Computed values

* MoPt2Ag [P4/mmm, #123]: r²SCAN volume per atom 15.7 A^3/atom
* Hf2TiSe3Te3 [P3m1, #156], at 1.5 GPa: rVV10 volume per atom 26.4 A^3/atom
* Ta3Al2C [P4132, #213]: r2SCAN+SOC volume per atom 14.6 A^3/atom
* Pd3Fe7 [C2/m, #12], (010)-layered antiferromagnetic order: GGA-PBEsol volume per atom 12.2 A^3/atom
* Zr6AlGaP [P-6, #174]: r2SCAN+D3(BJ) volume per atom 19.9 A^3/atom
* BaCoF6 [R-3m, #166]: GGA-PBEsol (remark: doubtful) volume per atom 13.3 A^3/atom
* LaInHgS3 [Cmcm, #63], under uniaxial strain of +1% in the [100] direction: GGA-PBEsol volume per atom 27.1 A^3/atom
* Ra4ZrTi2SnO12 [P63mc, #186]: HSE volume per atom 14.4 A^3/atom
* Pt4Ag [C2/m]: GGA-PBEsol volume per atom 15.3 A^3/atom
* SrH2PbO2BrCl [Cm]: r²SCAN volume per atom 18.8 A^3/atom
* LuNi2B2C [I4/mmm, #139], under uniaxial strain of +1.5% in the [001] direction: HSE volume per atom 10.4 A^3/atom
* Ba2AuIn [P21/m, #11]: r²SCAN volume per atom 37.6 A^3/atom
* K2PbO3 [Pnma, #62]: r²SCAN volume per atom 18.4 A^3/atom [experiment: K2PbO3 (P63/mcm): volume 15.87 Å³/atom (diffraction)]
* Cd4SnSe5 [I4/mmm, #139]: HSE volume per atom 23.8 A^3/atom
* Hf2Nb2B3 [C2/m], +1% biaxial strain in the (001) plane: PET-OMAD-S (machine-learned potential) volume per atom 14.8 A^3/atom
* Ti4FeZn [P4/mmm, #123]: r²SCAN volume per atom 15.1 A^3/atom
* LaCeBr6 [P-6, #174]: r2SCAN+U volume per atom 31.6 A^3/atom
* BaRh2SiS6 [P-1, #2]: r²SCAN volume per atom 22.4 A^3/atom
* Mg3ZnGe2O8 [R-3m, #166]: WC volume per atom 10.3 A^3/atom
* Rb2Li2NpSe4 [C2/m, #12]: r2SCAN+rVV10 volume per atom 27.1 A^3/atom
* Zr4Pt13Au3 [C2/m]: r²SCAN volume per atom 16.4 A^3/atom
* AlSiO3 [P-31m, #162]: vdW-DF2 volume per atom 11.5 A^3/atom
* MnPd8Te2 [C2/m]: r²SCAN volume per atom 16.8 A^3/atom
* BaAgAl [P4/nmm]: WC volume per atom 28.4 A^3/atom